Crystal, Symmetry, Functional, ΔEf [eV/atom], experiment
monoclinic K2SiTe4, "P21/c, monoclinic", HSEsol, -0.65, -
orthorhombic SnCo2Hf2, "Cmmm, orthorhombic", r2SCAN, -0.34, -
trigonal Al2Cu3Pt4, "P-3m1, trigonal", r2SCAN, -0.62, -
orthorhombic YCaSi4, "Immm, orthorhombic", r2SCAN, -0.45, -
Ti2AlO, P63/mmc, PBEsol, -1.56, -
orthorhombic SiGe5, "Imm2, orthorhombic", WC, 0.01, -
rhombohedral NbKO3, "R3m, rhombohedral", r2SCAN, -2.78, "NbKO3 (orthorhombic perovskite, Amm2): formation enthalpy = -1336 kJ/mol, or -2.769 eV/atom (powder, 298 K, oxide melt solution calorimetry with thermochemical cycle)"
monoclinic Sn5Mg, "C2/m, monoclinic", r2SCAN, 0.15, -
trigonal SrAs2S6, "P-31m, trigonal", HSE06, -0.30, -
monoclinic Ti6Ba2O11N2, "Cm, monoclinic", r2SCAN, -3.10, -
Ir2Rh, P4/mmm, MACE-MPA-0 (machine-learned potential), -0.01, -
cubic GaRuCoV, "F-43m, cubic", r2SCAN, -0.38, -
orthorhombic InCo2Sc2, "Immm, orthorhombic", r2SCAN, -0.29, -
tetragonal Sn3PdBa, "I4mm, tetragonal", r2SCAN, -0.67, -
tetragonal GaIn4RhSc, "P4/mmm, tetragonal", r2SCAN, -0.45, -
tetragonal CdAg2SiO4, "I-4, tetragonal", r2SCAN, -1.46, -